{"compound": "C5FeO5", "space_group": "C2/c", "system": "at 1.5 GPa", "method": "DD-PBE0", "calculated minimum vertical band gap [eV]": 6.561}
{"compound": "strontium orthoplumbate (Sr2PbO4)", "space_group": "P21/m", "system": "at 4 GPa", "experimental value": "Sr2PbO4 (orthorhombic Pbam) at ambient pressure: band gap 1.75 eV (powder, 300 K, UV-Vis diffuse reflectance)", "method": "evGW0@r²SCAN", "calculated minimum vertical band gap [eV]": 3.533}
{"compound": "Y2Se3", "space_group": "R-3c", "method": "DFT-PBEsol", "calculated minimum vertical band gap [eV]": 2.081}
{"compound": "AgCuAl2Te4", "space_group": "I-4", "system": "+3% biaxial strain in the (100) plane", "method": "GW (G0W0@HSE06)", "calculated minimum vertical band gap [eV]": 2.083}
{"compound": "KB3S5", "space_group": "P1", "system": "-1.2% uniaxial strain along [010]", "method": "DFT-HSE06", "calculated minimum vertical band gap [eV]": 3.588, "strain energy [meV/atom]": 1.360, "uniaxial stress (+ tensile, − compressive) [GPa]": -1.626}
{"compound": "Ge2Bi2S2Te3", "space_group": "R3m", "system": "-0.8% biaxial strain in the (0001) plane", "method": "DFT-HSE06", "calculated minimum vertical band gap [eV]": 1.062}
{"compound": "ordered RbNa0.5Li0.5ZnSe2", "space_group": "C222", "method": "evGW0@PBEsol", "calculated minimum vertical band gap [eV]": 2.946}
{"compound": "2H-barium nickel trioxide", "space_group": "P63/mmc", "system": "+3% biaxial strain in the (0001) plane, other dimensions held", "method": "r²SCAN50", "calculated minimum vertical band gap [eV]": 6.134}